Simulation summary

Compound	Space group	Case	experiment	Method	Remark	Result
Li4CrF7	F-43m	-	-	DFT (PBEsol)	-	bandwidth W of the frontier d manifold 0.11 eV; maximum hopping amplitude t_max of the frontier d bands 0.014 eV; energy spread of the frontier d-orbital levels 0.00 eV
RbY2AsS2	P-3m1	-	-	r²SCAN+rVV10	the crystal is unstable	S release energy relative to solid S 3.61 eV per S atom
tetragonal Ga₂PAs	No. 115	-	-	DFT (PBEsol)	-	ΘD (elastic) 377.7 K
LaMgPd	P-62m	-	-	r2SCAN meta-GGA	-	magnetic moment per atom 0.00 Bohr magnetons per atom
tetragonal NaTlIn₂Se₄	No. 97	-	-	r²SCAN, of the electrons alone, at long wavelengths	-	birefringence Δn 0.209; optical index n 2.724
Sr2CeO4	Pbam	-	-	r2SCAN meta-GGA	-	mass per unit volume 5.51 g/cm3; energy relative to competing phases -36 meV atom⁻¹; cohesion energy 6.04 eV per atom
CuAu-ordered InGaSb₂	No. 115	-	-	PET-OMAD-S (machine-learned potential)	-	Hill shear modulus 22.72 GPa; E_Hill 57.87 GPa; c11 78.05 GPa; c12 15.51 GPa; c13 33.04 GPa; c33 64.51 GPa
orthorhombic GdPd₂Ga	No. 62	-	-	r2SCAN meta-GGA	-	atomic volume 18.5 A^3/atom
rhombohedral TiAl₂B₆	No. 166	-	-	r2SCAN meta-GGA	-	E_form -0.34 eV per atom
Sr2LuSbO6	R-3	-	-	r2SCAN meta-GGA	-	magnetic moment per atom 0.00 Bohr magnetons per atom
orthorhombic calcium metatantalate (CaTa₂O₆)	No. 26	-	-	r2SCAN meta-GGA	-	mass per unit volume 7.11 g/cm3; energy relative to competing phases 28 meV atom⁻¹; cohesion energy 7.16 eV per atom
hexagonal La₂AgSi₃	No. 187	-	-	the learned potential PET-MAD, at its own relaxed structure and not DFT's	-	volume after relaxation with a machine learning potential 22.71 A^3/atom; MLIP formation energy (MLIP-relaxed structures) -0.661 eV per atom; energy relative to competing phases from a machine-learning potential at its own optimized geometries 62 meV atom⁻¹
rutile-type iridium dioxide	-	(001)-plane biaxial strain: +2.4%, cell clamped out of plane	unstrained IrO2 (rutile, P42/mnm): resistivity 28 μΩ cm (single crystal, in the basal plane, 300 K, resistivity), resistivity 49 μΩ cm (single crystal, along c, 300 K, resistivity)	DFT (PBEsol)	-	basal-plane ρe-ph at room temperature 8.473 μΩ·cm; phonon contribution to the c-axis resistivity at room temperature 13.86 μΩ·cm; electron-phonon coupling constant λ 0.166; electron mean free path λ (300 K) 13.76 nm
orthorhombic Cs₄AuSb	No. 63	-	-	r2SCAN meta-GGA	-	E_form -0.45 eV per atom
monoclinic MgZr₂S₄	No. 10	wavelength: 633, thickness: 10	-	DFT (PBEsol)	-	lowest plasma energy ħω_p over all polarisations 2.04 eV; spectral width of the transparent region above the lowest plasmon frequency 0.00 eV; reflectivity R(λ = 633 nm) 21 %; localized surface plasmon resonance quality factor −ε1/ε2 at 633 nm 0.00; perceptual lightness L* 64; CIELAB a* -20
monoclinic ZrTiSe₄	No. 10	free-standing 2D crystal, 1L nanosheet	-	PBE+D3(BJ)	-	work function φ 5.25 eV
Cd2NiO2(BO3)	Pbam	-	-	r²SCAN+U	-	mass per unit volume 6.25 g/cm3; energy relative to competing phases 61 meV atom⁻¹
tetragonal CaAgSn₂Te₄	No. 123	-	-	r²SCAN+rVV10	-	atomic volume 29.8 A^3/atom
monoclinic Mn₄Se₅	No. 12	-	-	r2SCAN meta-GGA	-	highest magnetic moment on any atom 4.26 μ_B; magnetization 1.10 T; absolute value of the spin polarization at EF 100 %; ferromagnetic stabilization energy relative to the lowest competing magnetic order 34 meV per magnetic atom
LuZn5	P6/mmm	-	-	r2SCAN meta-GGA	-	magnetic moment per atom 0.00 Bohr magnetons per atom
tetragonal Ta₂AgAl₅	No. 123	-	-	DFT (PBEsol)	-	E_form -0.10 eV per atom
tetragonal cobalt(II) antimonate (CoSb₂O₆)	No. 136	-	ordered moment 3.3 μB (for Co, give or take 0.2, extrapolated to 0 K, by neutron diffraction)	r2SCAN meta-GGA	-	highest magnetic moment on any atom 2.56 μ_B; magnetization 0.00 T; ferromagnetic stabilization energy relative to the lowest competing magnetic order -6 meV per magnetic atom
BaLaMnMoO6	R3	-	-	r²SCAN+U	-	mass per unit volume 6.45 g/cm3; energy relative to competing phases 47 meV atom⁻¹
orthorhombic Ba₅Mn₂O₉	No. 44	-	-	r²SCAN+U	-	mass per unit volume 6.08 g/cm3; energy relative to competing phases 65 meV atom⁻¹
ZnTe containing 10^19 Li atoms/cm³, grown at 900 °C and anion richness 1 (0 = anion-poor, 1 = anion-rich)	-	-	-	VASP (PBEsol)	-	decimal logarithm of the hole number density per cubic centimetre 19.41; EA − EV 0.0447 eV; supersaturation (μ − μ_sat) -0.597 eV
rhombohedral Si₅Sn	No. 155	-	-	PBE+rVV10L	-	computed band gap 0.00 eV
trigonal ScAlN₂	No. 156	-	-	PET-OMat-S+D3(BJ) (machine-learned potential)	-	atomic volume 12.3 A^3/atom
tetragonal Lu₃YOs₂	No. 123	-	-	r2SCAN meta-GGA	-	mass per unit volume 12.06 g/cm3; energy relative to competing phases 114 meV atom⁻¹; cohesion energy 5.77 eV per atom; density of states at the Fermi level 0.61 per eV per atom
theta-CuAl2	I4/mcm	compare: structure	-	LDA against the same structure	-	E − E_ref (LDA, ref: lower-energy structure in the trial report) 27 meV atom⁻¹
tetragonal Eu₄MnS₅	No. 79	-	-	DFT (PBE)	-	mass per unit volume 5.77 g/cm3; energy relative to competing phases 67 meV atom⁻¹; cohesion energy 4.50 eV per atom; density of states at the Fermi level 0.39 per eV per atom
rhombohedral Li₃CuMo₂O₈	No. 166	temperature: 300	-	PET-MAD, anharmonic (SCPH) (on a structure that the potential relaxed and DFT didn't)	-	minimum static SCPH frequency in the supercell at room temperature with a machine-learning interatomic potential 40 cm⁻¹; static ω of the softest cell-doubling phonon (T = 300 K, SCPH, ML potential) 60 cm⁻¹; static frequency of the lowest-lying zone-centre optic mode, provided it is polar, at room temperature by SCPH with a machine-learning interatomic potential 100 cm⁻¹; anharmonicity measure σ^A at room temperature (SCPH, MLIP) 0.22; vibrational free energy at room temperature from SCPH with a machine-learned potential 36.3 meV atom⁻¹; lowest temperature of dynamical stability from SCPH with an MLIP 0.0 K
monoclinic Ca₆Ti₅GeO₁₈	No. 4	-	-	r²SCAN, of the electrons alone, at long wavelengths	-	optical index n 2.309; birefringence Δn 0.016